Calculated properties

Within PBEsol+DMFT, orthorhombic Ag6Ni2RhAu3 (space group Cmmm, No. 65) is found to have a max. long-lived d moment (PM state) of 0.640 μ_B and a maximum equal-time d-shell moment of 1.151 μ_B.
tetragonal NbRh2Ir (space group P4/mmm, No. 123) was studied in r²SCAN, where its optical dielectric constant (real part, 633 nm) equals 6.7 and its ε2 at 633 nm equals 49.
tetragonal DyIr2Si2 (space group P4/nmm, No. 129) was studied in r²SCAN, where its cell volume per atom equals 16.5 Å3/atom.
tetragonal Ta5Se2 (space group I4/mmm, No. 139) was studied in LDA (remark: doubtful: it includes the strain energy of another functional's geometry), where its E_form equals -0.37 eV per atom.
hexagonal Sc6IrBi2 (space group P-62m, No. 189) was studied in r²SCAN, where its bandwidth of the spin-wave dispersion equals 194 meV.
Within r²SCAN, orthorhombic Zr3V2Ga6 (space group Pmmn, No. 59) is found to have a vanadium electric field gradient (Vzz) of 4.45 ×10²¹ V/m², an electric field gradient asymmetry η at the vanadium nucleus of 0.71, a V quadrupolar coupling constant CQ (absolute value) of 5.59 MHz and a frequency of the uppermost V NQR line of 1.13 MHz.
CuBSe2 (101) with a CaSO4 (100) overlayer was studied in r2SCAN+rVV10, where its work of separation W_sep equals 0.30 J m-2, its minimum distance across the interface d_min equals 2.11 Å and its interface dipole potential step ΔV equals -0.49 eV.
Within r2SCAN+SOC, free holes in orthorhombic TiSe5 (space group Cmcm, No. 63) (remark: The undoped crystal's own electrons and holes change the coefficient by 10 μV/K or more up to 10¹⁹ per cm³ at 300 K, up to 10¹⁹ at 600 K and up to 10²⁰ at 900 K, and the second set's often at heavier doping and lower temperature too. Those values, of which some even have their sign reversed, hang on the gap, and on giving electrons and holes the same relaxation time. r2SCAN usually makes a gap too narrow) is found to have a Seebeck coefficient at 900 K and a carrier concentration of 1e+19 cm⁻³ of 15 uV/K and a Seebeck coefficient at 900 K and a carrier concentration of 1e+20 cm⁻³ of 86 uV/K.
Within r²SCAN, tetragonal Y4Mg3Ru (space group P4/mmm, No. 123) is found to have an average partial charge on yttrium by Bader partitioning of 1.14 e, an average partial charge on magnesium by Bader partitioning of -0.72 e and an average partial charge on ruthenium by Bader partitioning of -2.40 e.
KGdGeSe4 (space group P21) was studied in r2SCAN+rVV10, where its average partial charge on potassium by Bader partitioning equals 0.84 e, its average partial charge on gadolinium by Bader partitioning equals 1.88 e, its average partial charge on germanium by Bader partitioning equals 1.01 e and its average partial charge on selenium by Bader partitioning equals -0.93 e.
Within r2SCAN+rVV10, rhombohedral BiAuTe2 (space group R-3m, No. 166) is found to have a distance to the convex hull of 196 meV atom⁻¹, an atomization energy per atom of 2.83 eV per atom, a calculated density of 7.18 g/cm^3 and an energy of formation including the spin-orbit interaction of 0.085 eV per atom.
tetragonal Rb2SnI2Br4 (space group I4/m, No. 87) was studied in r2SCAN+rVV10 shifted to the HSE06 gap, where its calculated energy difference ΔE (absorption onset minus band gap) equals 0.43 eV, its photon energy hν at the 10 per micron onset of direct absorption equals 2.99 eV, its optical absorption coefficient for vertical transitions at a wavelength of 589 nm equals 0.075 per μm and its ideal solar cell efficiency η (thickness L = 0.5 μm, direct absorption) equals 13.1 %.
Electrons as charge carriers in orthorhombic CaTiO3 (calcium titanium oxide) (space group Imma, No. 74) was studied in HSE06+SOC, where its largest ratio of power factor to scattering time at 300 K with a thermopower of at least 100 μV/K in magnitude equals 19 ×10¹⁰ W/(m K² s).
orthorhombic SbF3 (antimony(III) fluoride) (space group Ama2, No. 40) was studied in PBE+D3, where its lattice parameter a equals 7.154 Å, its b equals 7.458 Å and its unit-cell parameter c equals 4.978 Å. Experimentally, it has a = 7.26, b = 7.46, c = 4.95 Å (single crystal, single-crystal diffraction, on the paper's own axes).
Within r²SCAN, rhombohedral CaLa3Ni8 (space group R3m, No. 160) is found to have a plasma frequency ωp of 2.57 eV, a Fermi-surface rms average of vF of 2.60 ×10⁵ m/s, a ρ·λ of 20.9 ×10⁻¹⁶ Ω m², a lowest plasma frequency ωp of 2.54 eV, an ωp,max of 2.58 eV and a resistivity–mean free path product along the best axis of 20.4 ×10⁻¹⁶ Ω m².
The point defect Cl_{S} in tetragonal GeS2 (germanium(IV) sulfide) (space group P4_2/nmc, No. 137) was studied in r2SCAN+rVV10 with HSE06 band edges, where its zero-phonon line for hole capture in charge state 0 equals 1.33 eV, its Franck-Condon shift dFC for capture of a hole by a center of charge 0 equals 0.83 eV, its mean energy of the phonons coupled to hole capture by a centre of charge 0 equals 24 meV, its lower bound to the Huang-Rhys S factor for hole capture at a centre in charge state 0 equals 33.9, its classical barrier for nonradiative hole capture in charge state 0 equals 0.08 eV and its luminescence band maximum for radiative capture of a hole by the defect with charge 0 equals 0.51 eV.